Computed values

crystal & space group & system & theory & remark & result & lab value \\
\hline
TiTlK$_3$O$_2$F$_4$ & I4mm, #107 & - & DD-r2SCANH with spin-orbit coupling & - & computed band gap 4.02 eV & - \\
ZnCu$_2$GeSe$_2$S$_2$ & Pmn2$_1$, #31 & - & r2SCAN shifted to the HSE06 gap & - & computed onset above band gap 0.15 eV; onset of direct absorption at 10 per μm 2.37 eV; direct absorption at 589 nm 5.4 per μm; efficiency of an ideal solar cell 0.5 μm thick by direct absorption 28.5 % & - \\
Zn$_2$HfSc & P4/mmm, #123 & - & r²SCAN & - & mean interband ε2 from 800 to 2500 nm 18 & - \\
CaRb$_2$F$_4$ & I4/mmm, #139 & - & r2SCAN with spin–orbit coupling & - & valence spin splitting 0.00 meV; valence spin splitting coefficient α 0.00 eV Å; conduction spin splitting 0.00 meV; conduction spin splitting coefficient α 0.00 eV Å & - \\
VKCl$_2$F & P4/mmm, #123 & - & r2SCAN+U & - & energy above hull 40 meV/atom; density 2.86 g/cm³ & - \\
HfZrO4 & Pc & Y on Hf's site next to Y on Hf's site, an ordered alloy & r²SCAN & the host may rearrange around Y_Hf–Y_Hf(+1) & transition level above valence band (+1/0) -0.08 eV & - \\
FePbP$_2$O$_7$ & P2$_1$/c, #14 & - & r2SCAN+U & - & energy above hull 0.0 meV/atom; density 5.02 g/cm³; formation energy with spin-orbit coupling -2.211 eV/atom & - \\
GaCo$_3$Mn$_5$Nb$_3$ & P3m1, #156 & - & r²SCAN & - & formation energy 0.06 eV per atom & - \\
Ir$_2$ScSi$_2$ & I4/mmm, #139 & - & r²SCAN & - & states at the Fermi level per eV per atom of its element (Sc 3d) 0.73; states at the Fermi level per eV per atom of its element (Ir 5d) 0.29; states at the Fermi level per eV per atom of its element (Si 3p) 0.18 & - \\
V$_2$SnCaO$_8$ & C2/m, #12 & holes & r2SCAN with spin–orbit coupling & - & highest power factor over relaxation time (300 K) 8.3 ×10¹⁰ W/(m K² s); highest power factor over relaxation time (600 K) 22 ×10¹⁰ W/(m K² s); highest power factor over relaxation time (900 K) 31 ×10¹⁰ W/(m K² s) & - \\
amorphous Si94Ge6 oxide & - & - & r2SCAN+rVV10 & a learned potential made the glass; the cells have voids & density 2.28 g/cm³ & - \\
Fe$_2$Na$_3$Se$_4$ & Pnma, #62 & - & r²SCAN & - & distance to the next valence band of its spin 0.00 eV & - \\
HgBaS$_2$ & Pmc2$_1$, #26 & - & r2SCANh & - & volume 28.4 Å³ per atom & volume 27.86 Å³/atom (296 K, diffraction) \\
MgCdZn2S4 & R3m & - & r²SCAN & - & electron effective mass 0.21 electron masses & - \\
Ga$_3$Ir$_4$Fe & R3, #146 & - & r²SCAN & - & volume 14.2 Å³ per atom & - \\
MgMoPoO6 & P21212 & - & r2SCAN+rVV10 & - & formation energy -2.04 eV per atom & - \\